Simulation summary

Task: estimate the HSE result for RbAgPuS3 [P2_1/m].
Answer: calculated minimum direct band gap 1.04 eV

Q: What does HSE give for Sr2LaF8 [Immm]?
A: The calculated minimum direct band gap is 2.53 eV.

Task: estimate the HSE result for Sn2(BF4)F3 [Pnma].
Answer: calculated minimum direct band gap 5.41 eV, calculated band gap including spin-orbit coupling 5.37 eV and calculated SOC-corrected minimum direct gap 5.37 eV

Q: What does HSE give for C22H10Cl4N2 [P-1]?
A: The calculated minimum direct band gap is 2.03 eV and the calculated band gap including spin-orbit coupling is 2.01 eV.

Task: estimate the GW (G₀W₀@r²SCAN) result for MoO3 [Cmcm].
Answer: calculated minimum direct band gap 1.87 eV, renormalisation factor Z at the valence-band maximum 0.70, Z(CBM) 0.76, calculated band gap including spin-orbit coupling 1.03 eV and calculated SOC-corrected minimum direct gap 1.87 eV
Measurements on MoO3 (Pnma) find a band gap of 2.9 eV (crystalline). Measurements on MoO3 (orthorhombic alpha-MoO3, Pnma) find a smallest direct gap of 3.2 eV (nanostructure, diffuse reflectance spectroscopy).

Q: What does evGW0 give for Cs2Hg6S7 [P4_2nm] (structure from r2SCAN with the rVV10 vdW correction)?
A: The calculated minimum direct band gap is 1.83 eV.
As measured, it has a band gap of 1.63 eV (single crystal, direct, undoped).

Task: estimate the HSE result for NaAgF2 [P6_3/mmc].
Answer: calculated minimum direct band gap 3.84 eV and calculated band gap including spin-orbit coupling 3.37 eV

Task: estimate the HSE result for C18H15ClO4 [P2_1].
Answer: calculated minimum direct band gap 3.80 eV and calculated band gap including spin-orbit coupling 3.80 eV

Q: What does HSE give for Ag2InBS4 [I-4]?
A: The calculated minimum direct band gap is 2.39 eV.

Task: estimate the HSE result for Sc2WO6 [P321].
Answer: calculated minimum direct band gap 4.67 eV

Task: estimate the HSE result for Na6ZnSn2 [C2/m].
Answer: calculated minimum direct band gap 0.40 eV, calculated band gap including spin-orbit coupling 0.15 eV and calculated SOC-corrected minimum direct gap 0.39 eV

Task: estimate the HSE result for CaAl2Si2-type BaMg2As2 [P-3m1].
Answer: calculated minimum direct band gap 2.17 eV, density 4.13 g/cm3 and E_compound − E_competing phases -123 meV atom⁻¹